DFT results

PBEsol+D3 run on wurtzite ZnS (space group P63mc) finished: conduction-band effective mass = 0.18 m_0 [experiment: electron mass 0.28 m_e (experimental value quoted from Madelung's 1992 compilation)]
PBE run on YCuO2 (yttrium copper oxide) (space group R-3m, No. 166), using the LaCuO2 cell parameters finished: conduction-band effective mass = 0.76 m_0
r2SCAN run on defect chalcopyrite ZnGa2S4 (space group I-4, No. 82) finished: conduction-band effective mass = 0.25 m_0
GLLB-SC run on anti-K2NiF4-type Ba4As2O, biaxial ε∥ = +2.4%, (100) plane finished: conduction-band effective mass = 0.32 m_0
PBE run on Pb2ZrSnO6 (lead zirconium tin oxide) (space group Pmm2, No. 25) finished: conduction-band effective mass = 0.44 m_0
PBE run on KLiTa2O6 (space group Pmm2), +0.8% uniaxial strain along [010] finished: conduction-band effective mass = 0.49 m_0
GFN1-xTB (tight binding) run on cubic diamond (C), +2% (001) biaxial strain, out-of-plane dimension fixed finished: conduction-band effective mass = 0.39 m_0 [experiment: unstrained C (diamond, Fd-3m): electron mass 0.386 m_e (single crystal, conductivity, time-resolved cyclotron resonance)]
PBE run on cubic BAs (space group F-43m), +3% biaxial strain in the (001) plane finished: conduction-band effective mass = 0.31 m_0
GLLB-SC run on Cd2HgS2Se (space group I-4m2, No. 119) finished: conduction-band effective mass = 0.10 m_0
r2SCAN run on TiSi3C4 (space group P-4m2, No. 115), biaxial ε∥ = +2%, (001) plane finished: conduction-band effective mass = 0.38 m_0
r2SCAN+rVV10 run on HgCd2F6 (space group Immm) finished: conduction-band effective mass = 0.40 m_0
PBEsol run on ordered Na0.25Li1.75Se (space group P-43m, No. 215) finished: conduction-band effective mass = 0.39 m_0
PBE+D3(BJ) run on ordered In0.25Ga0.5Al0.25Se (space group P3m1, No. 156), biaxial ε∥ = +2%, (0001) plane (remark: doubtful) finished: conduction-band effective mass = 0.10 m_0
PBEsol run on ordered Rb0.75Na0.25Br (space group Pm-3m, No. 221) finished: conduction-band effective mass = 0.39 m_0
MS2 run on AlBAs2 (space group P-4m2, No. 115) finished: conduction-band effective mass = 0.41 m_0
revPBE run on InP (indium phosphide), -0.75% uniaxial strain parallel to [001] finished: conduction-band effective mass = 0.03 m_0 [experiment: unstrained InP (F-43m): electron mass 0.079 m_e (band edge)]
PBEsol run on wurtzite AlAs (space group P63mc) finished: conduction-band effective mass = 0.30 m_0 [experiment: AlAs (zinc blende, F-43m): electron mass 0.71 m_e (density-of-states)]
PBEsol run on YScGaN3 (yttrium scandium gallium nitride) (space group P3m1, No. 156) finished: conduction-band effective mass = 0.35 m_0
PBEsol run on Ba3ZrTi2O9 (barium zirconium titanium oxide) (space group P-3m1, No. 164) finished: conduction-band effective mass = 0.60 m_0
GFN1-xTB (tight binding) run on B2NP (space group P3m1, No. 156) finished: conduction-band effective mass = 0.74 m_0
LDA run on CaO (calcium oxide), at p = 8 GPa finished: conduction-band effective mass = 0.51 m_0 [experiment: CaO (phase not stated) at ambient pressure: electron mass 0.68 m_e (700 to 800 K, polaron, Hall mobility)]
rSCAN run on MoSeTe, two-dimensional crystal finished: conduction-band effective mass = 0.57 m_0
PW91 run on antifluorite Na2Se finished: conduction-band effective mass = 0.23 m_0
PBEsol run on ordered Mg0.75Zn0.25O (space group Pm-3m, No. 221) finished: conduction-band effective mass = 0.28 m_0